Computed values

vdW-DF2 run on molybdenum monocarbide (MoC) (Cmcm), pressure: 12 GPa finished: mean density of states in a window of roughly ±0.2 eV centred on E_F = 0.540 states/eV per atom, ⟨v_F⟩ = 5.315 10⁵ m/s
r²SCAN run on RuCo3Ag (R3m), using the RuCo3Cu cell parameters finished: mean density of states in a window of roughly ±0.2 eV centred on E_F = 0.887 states/eV per atom, spin polarization near the Fermi level = -38.20 %, highest spin magnetic moment among all atomic sites = 1.867 μ_B
r²SCAN run on TiCo2Si6 (P-3m1), -3% biaxial strain in the (11-20) plane finished: mean density of states in a window of roughly ±0.2 eV centred on E_F = 0.333 states/eV per atom, half-trace of the in-plane stress tensor (compression negative) = -9.592 GPa
optB86b-vdW run on CaMn2Bi2 (P2_1/m) (remark: not the ground state) finished: mean density of states in a window of roughly ±0.2 eV centred on E_F = 0.686 states/eV per atom, spin polarization near the Fermi level = -19.87 %, highest spin magnetic moment among all atomic sites = 3.360 μ_B; vs experimental value: CaMn2Bi2 (trigonal CaAl2Si2-type, P-3m1): ordered moment 3.85 μB (for Mn, neutron diffraction)
HSE run on TaRhNi4 (F-43m), (111) plane strained biaxially by -1% finished: mean density of states in a window of roughly ±0.2 eV centred on E_F = 0.607 states/eV per atom, total energy per atom referenced to zero strain = 3.422 meV/atom, half-trace of the in-plane stress tensor (compression negative) = -4.727 GPa
r²SCAN run on ordered Sr0.5Ca0.5RuO3 (P4/mmm), using the SrCaSn2O6 cell parameters finished: mean density of states in a window of roughly ±0.2 eV centred on E_F = 0.262 states/eV per atom, spin polarization near the Fermi level = -55.09 %, highest spin magnetic moment among all atomic sites = 1.614 μ_B
r²SCAN+rVV10 run on CoPdNi (C2/m), (100) surface, 5.3 Å film finished: mean density of states in a window of roughly ±0.2 eV centred on E_F = 0.882 states/eV per atom, spin polarization near the Fermi level = -70.22 %, highest spin magnetic moment among all atomic sites = 2.152 μ_B
HSEsol run on ErTiSi (P4/nmm), +2.4% biaxial strain in the (110) plane, other dimensions held finished: mean density of states in a window of roughly ±0.2 eV centred on E_F = 0.447 states/eV per atom, spin polarization near the Fermi level = 48.07 %, highest spin magnetic moment among all atomic sites = 3.115 μ_B; vs experimental value: ErTiSi (P4/nmm): ordered moment 8.4 μB (for Er, give or take 0.5, at 2 K, by neutron diffraction, on a powder)